GaRh2Hf (Immm, orthorhombic) by SG4 => near-Fermi-level density of states (DOS, window half-width ≈ 0.4 eV) 0.285 states/eV per atom
BiIn2Te (R-3m, rhombohedral) by Meep, on r²SCAN+rVV10 => extinction ratio of the wire grid at 193 nm 12.3 dB, transmission of the wire grid at 193 nm 25 %
lithium phosphate (I-42m, tetragonal) by DFT-r2SCAN => mean atomic volume 10 Å3/atom [measured: Li3PO4 (Pnma): volume 9.89 Å³/atom (diffraction)]
BaYAgTe3 (Cmcm) by r²SCAN+rVV10 => silver 4d occupation number per atom 9.9, occupied Ag 4d band centre relative to the VBM -4.39 eV, barium 5p occupation number per atom 6.0, occupied Ba 5p band centre relative to the VBM -13.57 eV, yttrium 4d occupation number per atom 1.9, tellurium 5s occupation number per atom 1.8
Ga2Ag3Ca (P6/mmm, hexagonal) by DFT-r2SCAN => elastic stiffness constant C11 111 GPa, elastic stiffness constant C12 51.9 GPa, elastic stiffness constant C13 51.9 GPa, elastic stiffness constant C33 133 GPa, elastic stiffness constant C44 33.0 GPa
La6Os2PtBr3 (C2/m), 189Os Mössbauer spectrum by r²SCAN+rVV10 => osmium isomer shift δIS (rel. to Ir-189 source) -3.26 mm/s
cadmium diphosphide (I4122, tetragonal), hydrogen at an interstitial site by r²SCAN with HSE06 band edges (remark: further charges may be stable) => ε(+/-) − Ev 1.34 eV, Ec − ε(+/-) 0.03 eV
Ca2Ge7O16 (P-4b2), As on Ge's site by the study of a defect (r²SCAN, against HSE06's band edges, with one trapped carrier's self-interaction removed) => defect formation enthalpy at mid-gap EF under the growth conditions most favourable to the defect 0.02 eV
AlIn3As2Sb2 (Pmm2, orthorhombic) by PET-OMat-S+D3(BJ) (machine-learned potential) (remark: without LO-TO splitting) => highest phonon wavenumber at q = 0 (without LO–TO splitting) 321 cm^-1
IrOI2 (Immm) by optB88-vdW (remark: without LO-TO splitting) => highest phonon wavenumber at q = 0 (without LO–TO splitting) 774 cm^-1
FeMo17N36 (Cm) by DFT-r2SCAN => ρ 7.16 g/cm^3, decomposition energy (negative if stable) 88 meV/atom, E_coh per atom 5.39 eV per atom, DOS at the Fermi level 0.07 per eV per atom
carbon dioxide (R-3c, rhombohedral) by r²SCAN+rVV10 shifted to the HSE06 gap => refractive index n (λ → ∞) 1.51, ion-clamped dielectric constant 2.29, refractive index at 589 nm 1.52, long-wavelength refractive-index anisotropy 0.023, birefringence at 589 nm 0.024, Abbe's number 68 [measured: CO2 (solid, Pa-3): refractive index 1.41 (at 589 nm)]